Simulation summary

[PBEsol+DMFT] Ni2Co3V (C2/m, #12): γel = 38.304 mJ/(mol K²)
[PBEsol+DMFT] NiCrBaAs2 (I-4m2, #119), at 12 GPa: γel = 24.395 mJ/(mol K²)
[PBEsol+DMFT] MoTaSSe3 (P3m1, #156): γel = 9.066 mJ/(mol K²)
[PBEsol+DMFT] W3VN4 (Amm2, #38): γel = 11.560 mJ/(mol K²)
[PBEsol+DMFT] ScTiSnN (P63mc): γel = 4.748 mJ/(mol K²)
[PBEsol+DMFT] Ag3Co4 (R-3m, #166), +1.5% uniaxial strain along [11-20]: γel = 117.39 mJ/(mol K²)
[PBEsol+DMFT] ordered Hf0.5Zr0.5NiSi2 (P4mm, #99), at 6 GPa: γel = 5.268 mJ/(mol K²)
[PBEsol+DMFT] FeNb3 (P4/mmm, #123): γel = 10.948 mJ/(mol K²)
[PBEsol+DMFT] Sc2Ru4GaIn (P4/mmm): γel = 28.528 mJ/(mol K²)
[PBEsol+DMFT] Nb6C (P-31m, #162): γel = 18.186 mJ/(mol K²)
[PBEsol+DMFT] Co7In (Fm-3m), at 7.5 GPa: γel = 89.04 mJ/(mol K²)
[PBEsol+DMFT] L12 Ni3Ge: γel = 7.696 mJ/(mol K²)
[PBEsol+DMFT] Mn3B4 (Immm, #71): γel = 63.406 mJ/(mol K²)
[PBEsol+DMFT] palladium diselenide (PdSe2) (Pa-3, #205): γel = 5.040 mJ/(mol K²)
[PBEsol+DMFT] 1T-vanadium ditelluride (VTe2), +4.5% shear strain between [1-100] and [11-20]: γel = 18.780 mJ/(mol K²)
[PBEsol+DMFT] Ru2DyBP (Cmcm, #63): γel = 5.385 mJ/(mol K²)
[PBEsol+DMFT] AuPtRh2Mg4 (R-3m, #166): γel = 2.872 mJ/(mol K²)
[PBEsol+DMFT] Au4Nb (I4/m, #87), -2.4% uniaxial strain along [001], other dimensions held: γel = 15.970 mJ/(mol K²)
[PBEsol+DMFT] V2Se3 (R-3c, #167) (remark: not the ground state): γel = 28.090 mJ/(mol K²)
[PBEsol+DMFT] Hf3V3Nb2Co4 (I4/mmm): γel = 74.18 mJ/(mol K²)
[PBEsol+DMFT] Ba2CoAgN (P4/mmm): γel = 25.105 mJ/(mol K²)
[PBEsol+DMFT] TaMo2AlB8 (P6/mmm): γel = 10.39 mJ/(mol K²)
[PBEsol+DMFT] beta-titanium tribromide (TiBr3) (P6_3/mcm, #193), at 1 GPa: γel = 14.496 mJ/(mol K²)
[PBEsol+DMFT] Au3CoTi4 (P4/mmm, #123): γel = 41.264 mJ/(mol K²)
[PBEsol+DMFT] Ta2NbCN2 (Pm), +4.5% shear strain between [100] and [010]: γel = 3.246 mJ/(mol K²)
[PBEsol+DMFT] NbAs (I41md), -2.25% uniaxial strain along [110]: γel = 0.382 mJ/(mol K²); vs experiment: NbAs (I41md): Sommerfeld coefficient = 0.09 mJ/(mol K²) (below 7 K, by thermal relaxation calorimetry, on three single crystals together)
[PBEsol+DMFT] Ga3Co4Ge (R3, #146): γel = 30.064 mJ/(mol K²)
[PBEsol+DMFT] Al2V3C2N3 (R3m, #160), -3% biaxial strain in the (10-10) plane: γel = 12.99 mJ/(mol K²)
[PBEsol+DMFT] Ni2PtCo3 (I4_1/amd, #141), +1.2% biaxial strain in the (001) plane: γel = 142.62 mJ/(mol K²)
[PBEsol+DMFT] Ti2RuCoSb2 (R3m), on the lattice of Ti2FeCoSb2: γel = 15.714 mJ/(mol K²)
[PBEsol+DMFT] TiZrSi (I4/mmm, #139): γel = 8.244 mJ/(mol K²)
[PBEsol+DMFT] NiWP (P-62m, #189): γel = 6.204 mJ/(mol K²)